First-principles data

Boltzmann equation in r²SCAN+rVV10 gives Ge2Te3 [P-31m] a relative coherence contribution to the lattice thermal conductivity at 300 K (BTE, r2SCAN) of 6.20 % and a mode-averaged phonon linewidth normalized by frequency at 300 K in r2SCAN with van der Waals corrections of 2.7 %. r²SCAN gives RbVO3 (rubidium metavanadate) [Pbcm] a first moment of the normalized rubidium partial phonon density of states of 77 cm⁻¹, a first moment of the normalized vanadium partial phonon density of states of 406 cm⁻¹ and a first moment of the normalized oxygen partial phonon density of states of 413 cm⁻¹. r²SCAN gives LaNi2In3 [P6/mmm] an electronic density of states at the Fermi level N(EF) of 0.39 per eV per atom. r²SCAN+rVV10 gives CsTmZnTe3 [Cmcm] a volume per atom of 34.9 Å³ per atom. In the lab, it shows a volume of 34.86 Å³/atom (153 K, diffraction). HSE06 predicts that TlAgTe3 [C2/c] has a calculated VBM–CBM gap of 0.96 eV. HSE06 predicts that spinel NiRh2S4 has a largest magnitude of the magnetisation integrated over one Ni-centred atomic sphere of 1.37 μ_B. r²SCAN predicts that Nb2AuAl [I4/mmm] has an ε2^inter(0.5 eV) of 46, an ε2^inter(0.75 eV) of 26, an ε2^inter(1 eV) of 18, an ε2^inter(1.25 eV) of 18, an ε2^inter(1.5 eV) of 21 and an ε2^inter(2 eV) of 25. r²SCAN predicts that In3Ga2Sb3Te3 [Pmm2] has a volumetric mass density of 5.418 g/cc, a mean nearest-neighbour distance of 2.697 Å, a unit-cell edge length a of 4.431 Å, a unit-cell parameter b of 13.49 Å, a c-axis length of 6.317 Å and an average distance between Ga and its 4 nearest neighbours of 2.669 Å. r²SCAN predicts that Ta3MoCr8 [P3m1] has a shear elastic modulus of 81.6 GPa, a Young's modulus (Y) of 222 GPa, a Poisson's ratio ν of 0.36, a volumetric mass density of 10.8 g/cc, a bulk modulus B of 262 GPa and a universal elastic anisotropy (AU) of 0.05. r²SCAN predicts that Ti2VZnC [P4/mmm] has a net magnetization of 0.00 μB/atom. r²SCAN+rVV10 gives RbEuSiS4 [P212121] (at T = 600 K) an intragranular κ_lat along the a axis (grain size 100 nm) of 0.47 W m⁻¹ K⁻¹, a single-grain lattice thermal conductivity κl (b axis, 100 nm grain) of 0.52 W m⁻¹ K⁻¹ and a lattice thermal conductivity along the c axis within a single 100 nm grain of 0.25 W m⁻¹ K⁻¹. r²SCAN+rVV10 gives Ba2AmS6 [P42/nmc] a mean Ba Bader volume of 26.1 Å^3, a mean Am Bader volume of 17.9 Å^3 and a mean S Bader volume of 27.0 Å^3. HSE06 predicts that FrRb2Ag3Sb2 [R-3m] has a calculated widest band gap in the vicinity of the Fermi level of 1.697 eV and a calculated E_LUMO − E_HOMO of 1.697 eV. r²SCAN+rVV10 gives Ac5Pu2S12 [C2/m] a spin contribution to the total magnetic moment with SOC of 0.95 μB per formula unit. r²SCAN predicts that He at an interstitial site in RbZr2Ti4Si10AsTe [Imm2] has an interstitial helium binding energy of -0.82 eV, a V(host + one He atom) − V(host) of 7.9 Å^3 and a change in the cell's net magnetic moment due to a single helium interstitial of 0.00 μ_B. r²SCAN predicts that Hf2CrPd9 [P4/mmm] has an electronic density of states at the Fermi level N(EF) of 0.40 per eV per atom. r²SCAN+rVV10 with HSE06 band edges gives a Mg vacancy in MgHg2S3 [Cmc21] (at the allowed chemical potentials that minimize its formation energy) (remark: further charges may be stable) a defect formation energy at the valence band maximum (q = +4) of -0.88 eV, a defect formation energy at the valence band maximum (q = +2) of -0.06 eV, a defect formation energy at the valence band maximum (q = +1) of 1.08 eV, a defect formation energy at the valence band maximum (q = 0) of 1.60 eV and a defect formation energy at the valence band maximum (q = -2) of 3.62 eV. r²SCAN predicts that Ca3Pt4Ge4 [Immm] has a CIELAB lightness of 77, a CIELAB a* of -2, a b* of 4 and a CIELAB chroma of 4. HSE06+D3(BJ) predicts that WCl4 (tungsten tetrachloride) [C2/m] (remark: doubtful: it includes the strain energy of another functional's geometry) has a formation energy from the elements of -0.91 eV atom⁻¹. Experimentally, it has a formation enthalpy of -443 kJ/mol (298 K). r²SCAN+rVV10 gives galenobismutite (PbBi2S4) a mh* along c of 0.38 mₑ, a hole effective mass along b of 0.82 mₑ and a hole effective mass along the a axis of 1.9 mₑ. r²SCAN gives YSc3O6 [P21/m] a total (electronic + ionic) dielectric constant of 19.8. r²SCAN+rVV10 predicts that cubic Mg2Ge(111) deposited on cubic C(111) has a d_min (film–substrate) of 2.06 Å. r²SCAN gives Cs2NaAu3(CN)6 [P63/mmc] a first moment of the normalized cesium partial phonon density of states of 50 cm⁻¹, a first moment of the normalized sodium partial phonon density of states of 184 cm⁻¹, a first moment of the normalized gold partial phonon density of states of 71 cm⁻¹, a first moment of the normalized carbon partial phonon density of states of 698 cm⁻¹ and a first moment of the normalized nitrogen partial phonon density of states of 518 cm⁻¹. r²SCAN+rVV10 predicts that Rb2USnS4 [P2/m] has an electron mass parallel to the b-axis of 3.3 mₑ and an effective mass of electrons along the crystallographic c axis of 9.3 mₑ. r²SCAN+rVV10 with HSE06 band edges predicts that tetragonal MgF2(100) on top of TiO2(100) (P42/mnm), fit 2 has a VBO (MgF2 relative to TiO2) of -3.12 eV and a CBO (MgF2 relative to TiO2) of 3.14 eV. PET-MAD-S 1.6 (machine-learned potential) predicts that AlWN3 [P21/m] has a wavenumber of the lowest-lying optical phonon at the Brillouin zone centre (negative if imaginary) of 73.95 cm⁻¹. r²SCAN+rVV10 predicts that ordered Zr2Te2.5Se0.5 [C2/m] has a density of states at the Fermi level with spin-orbit coupling of 0.32 per eV per atom. r²SCAN+U predicts that Mg14CoVO16 [Pmmm] has a net magnetization of 0.00 μB/atom. r²SCAN predicts that Zr2VCrAs2 [Immm] has a volumetric mass density of 7.14 g/cc, an E_coh of 5.09 eV atom⁻¹ and a DOS at the Fermi level of 0.521 per eV per atom. r²SCAN predicts that Pd2PtAg [Cmmm] has an ε2^inter(3 eV) of 9.1 and an ε2^inter(5 eV) of 5.1. HSE03 predicts that TiAg [Pmma] (-1.2% biaxial strain in the (010) plane) has a DOS near EF (about ±0.2 eV) of 0.614 states/eV per atom, a near-EF spin polarization of -9.65 %, a largest on-site spin moment of 1.264 μ_B, an elastic strain energy of 2.370 meV/atom and a mean biaxial stress (tension positive) of -2.058 GPa. r²SCAN predicts that Hf(AsO4)F [C2/m] has an explicit (electron-phonon) part of the temperature derivative of the energy gap at 300 K of -1.77 meV/K, an electron-phonon zero-point renormalization of the band gap (fixed lattice) of -940 meV and a vibrational correction to the static bandgap at 300 K without lattice expansion of -1262 meV.